Simulation summary

Calculations on orthorhombic CsCdPuS3 [Cmcm] with r2SCAN+rVV10 shifted to the HSE06 gap yield a zero-frequency electronic refractive index of 2.11, an optical permittivity ε_opt of 4.43, a refractive index at 589 nm of 2.19, a birefringence Δn at long wavelengths of 0.150, a birefringence at 589 nm of 0.198 and an energy at which direct absorption first reaches 1 per micrometre of 2.92 eV. With PBEsol, we obtain for trigonal Ti5MoC3N3 [P3m1] a lowest zone-center optical phonon frequency (negative if imaginary) of 109.4 1/cm. Calculations on electrons as charge carriers in orthorhombic HfS3 [Cmcm] with HSE06 + SOC yield a peak thermoelectric power factor per relaxation time at 900 K for a thermopower magnitude of 100 μV/K or more of 29 ×10¹⁰ W/(m K² s). Calculations on orthorhombic Ag2HgSiSe2S2 [Fmm2] with HSE06 + SOC yield an intrinsic σ/τ along the a axis at 600 K of 0.00015 ×10¹⁸ per Ω m s, an intrinsic σ/τ along the a axis at 900 K of 0.0091 ×10¹⁸ per Ω m s, a ratio of b-axis electrical conductivity to relaxation time at 600 K without doping of 0.00018 ×10¹⁸ per Ω m s, a ratio of b-axis electrical conductivity to relaxation time at 900 K without doping of 0.011 ×10¹⁸ per Ω m s, a relaxation-time-normalized electrical conductivity of the undoped crystal parallel to the c axis at 600 K of 8.6e-05 ×10¹⁸ per Ω m s and a relaxation-time-normalized electrical conductivity of the undoped crystal parallel to the c axis at 900 K of 0.0052 ×10¹⁸ per Ω m s. Calculations on orthorhombic CdAsP (001) [I212121] (top layer P, then 2 Cd, from the bulk band edges) with HSE06 yield a surface electron affinity (EA) of 4.41 eV. With r2SCAN, we obtain for orthorhombic YNiSi3 [Cmmm] an average linear thermal expansion coefficient at 300 K of 9.3 ppm/°C, a mean α_L (300–1000 K) of 10.2 ppm/°C, a coefficient of thermal expansion at 300 K in the full quasiharmonic approximation of 9.7 ppm/°C, a thermodynamic Gruneisen parameter (300 K) of 1.54, a thermal pressure coefficient γ_V at 300 K of 3.4 MPa/K and a relative volume increase due to zero-point motion of 0.56 % of volume. With HSE06+BSE, we obtain for alpha-quartz SiO2 [P3221] (+3.6% shear strain between [11-20] and [0001]) a lowest direct exciton binding energy of 1.230 eV, a R at 589 nm of 5.259 % and a refractive index at 589 nm of 1.595. Measurements on unstrained SiO2 (quartz, P3121) find a refractive index of 1.54 (at 633 nm). Measurements on unstrained SiO2 (α-quartz, P3121) find an exciton binding energy of 0.6 eV (single crystal, approximate, absorption edge minus first exciton peak). Calculations on cubic K4CaU3O12 [Im-3m] with r2SCAN shifted to the HSE06 gap yield a zero-frequency electronic refractive index of 1.96, an optical permittivity ε_opt of 3.83, a refractive index at 589 nm of 2.01, a V_d of 24, an energy at which direct absorption first reaches 1 per micrometre of 4.27 eV and a calculated absorption edge offset above E_g of 0.23 eV. With r2SCAN+rVV10 with HSE06 band edges, we obtain for V_Se in monoclinic Ag2CdGeTe2Se2 [C2] (growth conditions giving the lowest defect formation energy) an E_form (E_F at midgap) of 1.49 eV. With a dielectric-dependent hybrid + SOC, we obtain for the β-Al0.75In0.5Ga0.75O3/β-(AlxGa1−x)2O3 (x = 0.125) interface (substrate: β-Al0.75In0.5Ga0.75O3(001)) (remark: this method failed a lab check: barrier for holes) a VBM of β-Al0.75In0.5Ga0.75O3 relative to β-Al0.25Ga1.75O3 of -0.008 eV. Calculations on monoclinic TcH2Br6 [C2/c] with r2SCAN+rVV10 yield a θ_CW of -3.1 K. With r2SCAN, we obtain for monoclinic Rh3As2 [P21/m] a real part of the relative permittivity at 633 nm of 5.7 and an ε″(633 nm) of 23. With r2SCAN+rVV10, we obtain for Cs5Nb2S4Br9 [Immm] an energy separation between the two highest valence bands of 0.75 eV. Calculations on rhombohedral CsAtO3 [R3m] with r2SCAN + SOC yield an energy separation of the spin-split valence bands of 260 meV, a valence-band spin-splitting coefficient α of 1.2 eV Å, a conduction-electron spin splitting of 630 meV and a spin-splitting parameter α of the conduction band of 2.7 eV Å. With r2SCAN, we obtain for the 99Ru Mössbauer spectrum of NiRuZnAl [F-43m] a δ_IS (Ru, rel. to Ru metal) of -0.46 mm/s and a Ru quadrupole interaction eQV_zz of 0.00 mm/s. Calculations on SrMgNi8Sn4 [I422] with r2SCAN yield a main component V_zz of the EFG tensor at Sn of 12.9 ×10²¹ V/m² and a (V_xx − V_yy)/V_zz at the Sn site of 0.57. With r2SCAN, we obtain for orthorhombic BaSrAuGe2Si [Fmmm] a solar absorptance of an opaque sample of 56 %, a T_vis of a 10 nm film of 28 %, a spectral width of the hyperbolic regime of 0.00 eV and an absorptive part ε_2 of the interband dielectric function averaged from 800 to 2500 nm of 22. Calculations on fluorite ThO2 (-2.25% axial strain in the [111] direction) with r2SCAN yield a lattice parameter a of 5.590 Å, a mass per unit volume of 10.05 g/cm^3, a mean NN distance of 2.382 Å, a d_min(Th–first shell) of 2.382 Å, a maximum distance from Th to its first-shell neighbors of 2.433 Å and an average lateral strain of 0.777 %. In experiments on unstrained ThO2 (cubic, Fm-3m), a = 5.59 Å. In experiments on unstrained ThO2 (face-centered cubic, Fm-3m), the density is 10 g/cm³ (298 K, x-ray). Calculations on cubic pyrochlore Ca2Os2O7 with r2SCAN yield a calculated E_gap of 0.54 eV. As measured, Ca2Os2O7 (weberite, orthorhombic, Imma) has a band gap of 0.24 eV (20 K, optical reflectance). Calculations on monoclinic MgAlSiN3 [Cc] with HSE06 yield a calculated E_gap of 5.52 eV. With r2SCAN, we obtain for hexagonal TmFe6Sn6 [P6/mmm] a 400–700 nm absorption cross section per volume of a sphere in water in the small-particle limit of 11 μm²/μm³ and a 700–1350 nm absorption cross section per volume of a sphere in water in the small-particle limit of 4.3 μm²/μm³. Calculations on AuZn2 [Cmcm] with r2SCAN yield a real part of the relative permittivity at 633 nm of -13 and an ε″(633 nm) of 18. With r2SCAN+DMFT at 600 K with a fixed double counting, we obtain for cubic Fe2RuPd [Fm-3m] (double counting: fixed, bands: r2scan, kelvin: 600) a magnetic-ion character at the poorer band edge in DMFT, set to 0 if gapless or if a wide band determines the gap of 0.00 % and a mean persistent Fe moment (DMFT) of 2.57 μ_B. With r2SCAN, we obtain for HfTiN [Cmmm] an absorptive part ε_2 of the interband dielectric function averaged from 800 to 2500 nm of 23. Calculations on KAuCl4 [C2/c] with LAK (remark: doubtful) yield a m_e* of 7.76 m0. With r2SCAN, we obtain for BiGaTeO6 [P-31c] an electron Fröhlich parameter α_e of 1.98, an electron polaron binding energy E_p of 113 meV, an electron-polaron mass m_pol of 0.70 m0, a dimensionless Fröhlich hole–phonon coupling constant of 2.30, a stabilisation energy of the hole polaron of 132 meV and a hole-polaron mass m_pol of 1.0 m0. Calculations on Sn2PbSi5 [P-42m] (-1.5% uniaxial strain along [001]) with HSE06 yield a mean atomic volume of 25.5 A^3/atom. With r2SCAN, we obtain for IrSe2 [C2/m] an absorptive part ε_2 of the interband dielectric function averaged from 800 to 2500 nm of 15. Calculations on HfZr3Sb2P2 [P3m1] (-0.5% biaxial strain in the (10-10) plane) with r2SCAN yield a mean atomic volume of 21.0 A^3/atom. With r2SCAN, we obtain for tetragonal LuCuSb2 [P4/nmm] a number of 5d electrons per lutetium atom in filled states of 2.3, a band center ε_5d − E_F of occupied Lu states of -3.27 eV, a number of 4f electrons per lutetium atom in filled states of 14, a band center ε_4f − E_F of occupied Lu states of -5.70 eV, a number of 3d electrons per copper atom in filled states of 9.8 and a band center ε_3d − E_F of occupied Cu states of -3.30 eV. Calculations on triclinic Pb3Bi2F12 [P1] with r2SCAN yield an E above hull of 56 meV atom⁻¹, an atomisation energy per atom of 3.94 eV atom⁻¹, a mass per unit volume of 7.91 g/cm^3 and a ΔH_f (incl. SOC) of -2.413 eV atom⁻¹. Calculations on a Pt(111)/LiYF4(101) stack with r2SCAN+rVV10 (remark: this method failed a lab check: a work of adhesion's change between two substrates) yield a reversible work per unit area to separate the interface into two free surfaces of 0.48 J m⁻², a work of adhesion (limited to the metal's work of cohesion) of 0.48 J m⁻² and a θ_c of 140 deg.